compound & space group & system & theory & remark & result & lab value \\
\hline
trigonal Sn$_{2}$TeSe$_{6}$ & No. 162 & - & HSE06+D3(BJ) & - & computed smallest direct gap 1.631 eV & - \\
In2GaAlSe4 & C2 & - & DFT-HSE06 & - & computed smallest direct gap 2.277 eV & - \\
orthorhombic ordered Zr$_{0.75}$Ti$_{0.25}$Se$_{2}$ & No. 65 & - & DFT-HSE06 & - & computed smallest direct gap 0.534 eV & - \\
Mg2Cd2Zn2Te5S & C2 & - & DFT-HSE06 & - & computed smallest direct gap 2.028 eV & - \\
tetragonal Sr$_{4}$SnTe$_{5}$ & No. 139 & +0.75% axial strain in the [001] direction & DFT-HSE06 & - & computed smallest direct gap 1.208 eV & - \\
wolframite InTaO4 & P2/c & +2.25% shear strain between [100] and [010] & DFT-HSE06 & - & computed smallest direct gap 5.476 eV & - \\
hexagonal Ba$_{3}$As$_{2}$Sb & No. 189 & - & DFT-HSE06 & - & computed smallest direct gap 1.082 eV & - \\
tetragonal CsInSe$_{2}$ & No. 119 & lattice fixed to that of CsInTe$_{2}$ & DFT-HSE06 & - & computed smallest direct gap 1.392 eV & - \\
monoclinic Na$_{3}$InP$_{2}$O$_{8}$ & No. 12 & - & DFT-HSE06 & - & computed smallest direct gap 5.675 eV & - \\
cubic ordered Mg$_{0.25}$Zn$_{0.75}$Te & No. 215 & - & evGW@r²SCAN & - & computed smallest direct gap 2.755 eV & Mg0.25Zn0.75Te (alloy, F-43m): band gap = 2.4 eV (UV-vis-NIR transmittance) \\
tetragonal yttrium orthovanadate (YVO$_{4}$) & No. 125 & - & RS-DDH & - & computed smallest direct gap 3.996 eV & YVO4 (I41/amd): optical gap = 4.0 eV (absorption edge, approximate) \\
tetragonal Ba$_{2}$GaNbO$_{6}$ & No. 123 & -1.6% axial strain in the [100] direction & GW (G0W0 from PBEsol) & - & computed smallest direct gap 2.788 eV & - \\
monoclinic C$_{6}$H$_{8}$N$_{2}$O$_{2}$ & No. 14 & +2% biaxial (010) strain at constant perpendicular cell length & r²SCAN0 & - & computed smallest direct gap 4.259 eV & - \\
tetragonal YLuPAsO$_{8}$ & No. 119 & lattice fixed to that of YLuVAsO$_{8}$ & LDA+U & - & computed smallest direct gap 3.863 eV & - \\
TeS2 & C2 & +2.4% biaxial strain in the (100) plane & evGW0@PBEsol & - & computed smallest direct gap 1.809 eV & - \\
triclinic PbAuF$_{5}$ & No. 2 & - & DFT-HSE06 & - & computed smallest direct gap 2.320 eV; shear modulus (Hill average) 7.22 GPa; Young's modulus (Hill average) 17.40 GPa; Poisson's ratio (Hill average) 0.204; longitudinal speed of sound in a polycrystal 1.901 km/s; transverse speed of sound in a polycrystal 1.159 km/s & - \\
orthorhombic boron nitride (BN) & No. 42 & shear strain of +4.5% between the [100] and [010] directions & GW (G0W0 from HSE06) & - & computed smallest direct gap 6.772 eV & BN (hexagonal (layered), P63/mmc): smallest direct gap = 6.42 eV (film, 300 K, photocurrent excitation spectroscopy) \\
(101)-oriented tetragonal Rb$_{2}$TeAt$_{6}$ surface & No. 87 & 6.7 Å thick film & HSEsol & - & computed smallest direct gap 2.104 eV & - \\
(100)-oriented tetragonal Y$_{3}$PSb$_{2}$ surface & No. 139 & 4.2 Å thick film & r²SCAN+rVV10+SOC & - & computed smallest direct gap 1.165 eV & - \\
monoclinic KRbMg$_{3}$GeP$_{4}$ & No. 3 & -1.2% axial strain in the [001] direction & DFT-HSE06 & - & computed smallest direct gap 2.039 eV; energy relative to the unstrained cell 0.306 meV/atom; uniaxial stress, positive in tension -0.334 GPa & - \\
trigonal Li$_{3}$LaBi$_{2}$ & No. 164 & - & DFT-HSE06 & - & computed smallest direct gap 1.062 eV & - \\
SiSn & P63mc & - & DFT-PBEsol & doubtful: the gap is so narrow that the bands may be crossed or inverted & computed smallest direct gap 0.124 eV & - \\
In2O3 & Pbca & - & DFT-r2SCAN & - & computed smallest direct gap 1.703 eV & In2O3 (cubic, Ia-3): band gap = 2.8 eV (direct) \\
rhombohedral thorium nitride fluoride (ThNF) & No. 166 & (10-10) surface, 3.4 Å thick film & sX-LDA & - & computed smallest direct gap 1.774 eV & bulk ThNF (R-3m): band gap = 3.0 eV (approximate experimental value) \\